- AlB2-type B₂Nb: PBEsol entropy S at T = 298.15 K 39.03 J/(mol K) [experiment: standard entropy = 37.7 J/(mol K) (298 K)]
- hexagonal ILi: PET-OMAD-S (machine-learned potential) entropy S at T = 298.15 K 85.16 J/(mol K) [experiment: ILi (Fm-3m): standard entropy = 86.8 J/(mol K) (298.15 K, evaluated compilation)]
- ordered In₀.₅Al₀.₅N (R3̄m): PBEsol entropy S at T = 298.15 K 34.90 J/(mol K)
- BeHgS₂ (R3m): PET-OMAD-S (machine-learned potential) entropy S at T = 298.15 K 119.40 J/(mol K)
- hcp Mg, at 2 GPa: PET-OMAD-S (machine-learned potential) entropy S at T = 298.15 K 29.64 J/(mol K) [experiment: Mg (hexagonal, P63/mmc) at ambient pressure: standard entropy = 33 J/(mol K)]
- hexagonal NiSb: PET-OMAD-S (machine-learned potential) entropy S at T = 298.15 K 69.94 J/(mol K) [experiment: standard entropy = 78.3 J/(mol K) (γ, 298 K)]
- BaBiLi (P6₃/mmc): PET-OMAD-S (machine-learned potential) entropy S at T = 298.15 K 131.73 J/(mol K)
- KLaO₂ (R3̄m): PBEsol entropy S at T = 298.15 K 115.04 J/(mol K)
- Mo₃Ta (P4/mmm): PET-OMAD-S (machine-learned potential) entropy S at T = 298.15 K 121.32 J/(mol K)
- Hf2Cd (I4/mmm): PBEsol entropy S at T = 298.15 K 128.64 J/(mol K)
- BaHgO₂ (R3̄m): PBEsol entropy S at T = 298.15 K 140.28 J/(mol K)
- AsV (P6₃/mmc): PET-OMAD-S (machine-learned potential) entropy S at T = 298.15 K 52.20 J/(mol K)
- hcp Re, at 8 GPa: PET-OMAD-S (machine-learned potential) entropy S at T = 298.15 K 36.14 J/(mol K) [experiment: Re (hcp, P63/mmc) at ambient pressure: standard entropy = 37.2 J/(mol K) (298 K, marked uncertain)]
- AlB₂P₂Sb (P3m1): PET-OMAD-S (machine-learned potential) entropy S at T = 298.15 K 113.76 J/(mol K)
- CaGaSnH (P3m1): PET-OMAD-S (machine-learned potential) entropy S at T = 298.15 K 123.56 J/(mol K)
- Al₂GaN₃ (P3m1): PET-OMAD-S (machine-learned potential) entropy S at T = 298.15 K 75.96 J/(mol K)
- hexagonal Y2O2S (P-3m1): PBEsol entropy S at T = 298.15 K 108.75 J/(mol K)
- As₂Be₂Ca (P3̄m1): PET-OMAD-S (machine-learned potential) entropy S at T = 298.15 K 120.90 J/(mol K)
- KYSe2 (R-3m): PET-OMAD-S (machine-learned potential) entropy S at T = 298.15 K 156.40 J/(mol K)
- rutile F₂Mg, at 6 GPa: PBEsol entropy S at T = 298.15 K 54.96 J/(mol K) [experiment: F2Mg (rutile, P42/mnm) at ambient pressure: standard entropy = 57.2 J/(mol K) (298 K)]
- LiPt (P6̄m2): PET-OMAD-S (machine-learned potential) entropy S at T = 298.15 K 56.26 J/(mol K)
- N₂VW (P6̄m2): PET-OMAD-S (machine-learned potential) entropy S at T = 298.15 K 63.92 J/(mol K)
- BiLiSe₂ (R3̄m): PBEsol entropy S at T = 298.15 K 163.80 J/(mol K)
- BAlP2 (P-4m2): PET-OMAD-S (machine-learned potential) entropy S at T = 298.15 K 66.72 J/(mol K)